Computed values

crystal & space group & observed & functional & V/N [Å^3/atom] \\
\hline
BaCu(SeO3)2 & P2_1/c, monoclinic & BaCu(SeO3)2 (C2/c): volume 16.47 Å³/atom (diffraction) & r²SCAN+U & 15.7 \\
Li2SiS2Se & Imm2, orthorhombic & - & r2SCAN & 20.4 \\